W2MoSe2S4 (space group P-6m2) was studied in r²SCAN and r²SCAN+rVV10, where its maximum polar-mode LO frequency ωLO equals 433 cm⁻¹.

Rb2Li4Ac2BiSb3 (space group Cm, No. 8) was studied in r2SCAN meta-GGA, where its mean atomic volume equals 32.6 Å^3/atom.

Within r²SCAN+rVV10, the F-43m BN(110)/P-43m Cu3NbS4(110) interface is found to have a work of separation of 0.59 J m⁻², a shortest interatomic distance across the interface of 1.92 Å and an interface dipole Δ of 0.67 eV.

Within r2SCAN meta-GGA, Mg6Pd2AlGa (space group Pmm2, No. 25) is found to have a formation energy of -0.36 eV/atom.

Ba5LaIn6 (space group Immm, No. 71) was studied in r2SCAN meta-GGA, where its calculated band-gap energy equals 0.00 eV.

SrIr2CdBi2 (space group P-4m2) (gap: HSE06, wavelength: 248, period: 100, width: 30, height: 150) was studied in r²SCAN, with independent particles, where its film refractive index at 248 nm equals 2.24 and its thin-film extinction coefficient (k) at λ = 248 nm equals 1.79.

Within PET-OMat-S (machine-learned potential), In6P3AsSb2 (space group P3m1, No. 156) (uniaxial strain ∥ [1-100]: -0.5%) is found to have a mean atomic volume of 30.2 Å^3/atom.

TaNbPd4 (space group Pmmm, No. 47) was studied in r2SCAN meta-GGA, where its lightness in the CIE L*a*b* color space equals 77, its redness (a*) equals 2, its b* value equals 0.00 and its chroma in the CIE L*a*b* colour space equals 2.

Within r2SCAN meta-GGA, tetragonal Rh2CoSb is found to have a rhodium electric field gradient (Vzz) of 3.91 ×10²¹ V/m², an EFG asymmetry parameter η at the Rh site of 0.00, a cobalt electric field gradient (Vzz) of -3.53 ×10²¹ V/m², an EFG asymmetry parameter η at the Co site of 0.00, a magnitude of e²qQ/h at the Co site of 35.9 MHz and a highest Co NQR frequency of 7.69 MHz.

MoSi (space group P-6m2, No. 187) was studied in G₀W₀@r²SCAN, where its inelastic lifetime τ of 2 eV electrons in the G0W0 approximation equals 7.4 fs, its λ_IMFP of electrons at an energy of 2 eV (G0W0) equals 4.1 nm, its λ_IMFP of electrons at an energy of 5 eV (G0W0) equals 1.3 nm, its quasihole lifetime at 2 eV from one-shot GW equals 4.9 fs and its G0W0 hole inelastic mean free path at 2 eV equals 2.0 nm.

Within r2SCAN meta-GGA, LaIrZn3 (space group Cmcm, No. 63) is found to have a width of the energy range where the principal components of Re ε differ in sign of 0.00 eV and an avg. Im ε_inter for λ from 800 to 2500 nm of 45.

Within r2SCAN meta-GGA, the Ru2Si (001) surface (space group C2/m, No. 12) (10.8 Å thick) is found to have a surface energy σ of 2.58 J m⁻².

LaCoPdP2 (space group P4/nmm, No. 129) was studied in r2SCAN meta-GGA, where its calculated band-gap energy equals 0.00 eV.

Within MACE-MPA-0+D3(BJ) (machine-learned potential), substitutional vanadium on the zinc site in hexagonal ZnS (1 out of 24) is found to have an energy of substitution of 0.99 eV.

Substitutional tellurium on the selenium site (Te_Se) (next to 2 Sc and 4 Y) in YScSe2 (space group P4/mmm, No. 123) (1 out of 16) was studied in MACE-MPA-0 (machine-learned potential), where its energy of substitution equals 1.16 eV.

Mg2Zr3NiIr2Al (space group Amm2) was studied in r2SCAN meta-GGA, where its mean Mg Bader volume equals 6.1 Å³, its mean Zr Bader volume equals 15.1 Å³, its mean Ni Bader volume equals 29.7 Å³, its mean Ir Bader volume equals 31.2 Å³ and its mean Al Bader volume equals 9.5 Å³.

Within r²SCAN+rVV10 shifted to the HSE06 gap, C14H15N5O4 (space group P-1, No. 2) is found to have a calculated blueshift of the absorption onset from the bandgap of 1.26 eV, a lowest photon energy with direct absorption coefficient α_dir ≥ 10 μm⁻¹ of 3.36 eV, an α at 589 nm (direct transitions only) of 0.097 per μm and an ideal PCE at 0.5 μm absorber thickness (direct transitions only) of 4.7 %.

AgPtF6 (space group P-1, No. 2) was studied in HSE06 hybrid DFT, where its calculated Eg^dir equals 1.79 eV.

Within r²SCAN with HSE06 band edges, a lithium-on-scandium antisite (Li_Sc) in LiScO2 (space group I4_1/amd, No. 141) is found to have a PL FWHM (300 K, electron capture, initial charge -1) of 0.75 eV.

Within r2SCAN meta-GGA, RhGeO4 (space group I41md) is found to have an average net Bader charge per Rh atom of 1.71 e, an average net Bader charge per Ge atom of 2.56 e and an average net Bader charge per O atom of -1.07 e.

Ba8As3NI4 (space group R-3m, No. 166) was studied in r²SCAN+rVV10, where its arsenic electric field gradient (Vzz) equals 3.00 ×10²¹ V/m², its EFG asymmetry parameter η at the As site equals 0.92, its magnitude of e²qQ/h at the As site equals 22.6 MHz, its highest As NQR frequency equals 12.8 MHz, its nitrogen electric field gradient (Vzz) equals 0.61 ×10²¹ V/m² and its EFG asymmetry parameter η at the N site equals 0.00.

Within r²SCAN+rVV10, GeAsP (space group P2_1, No. 4) (300 K) is found to have a median velocity of phonons carrying heat along the worst-conducting direction of 1.5 km/s and a median relaxation time τ of the heat carriers in the most thermally resistive direction of 82 ps.

Within HSE06 + spin-orbit coupling, AlxGa1−xSb (x = 0.9375)/InAs on a (110) InAs substrate is found to have a conduction band offset Ec(InAs) − Ec(Al0.9375Ga0.0625Sb) of -1.338 eV, a valence band offset Ev(Al0.9375Ga0.0625Sb) − Ev(InAs) of 0.293 eV, a calculated band gap Eg of Al0.9375Ga0.0625Sb of 1.345 eV and a calculated band gap Eg of InAs of 0.300 eV.

MgAgAs-type LuNiSb was studied in r2SCAN meta-GGA, where its mean atomic volume equals 20.1 Å^3/atom. Experimentally, LuNiSb (F-43m) has a volume of 20.04 Å³/atom (diffraction).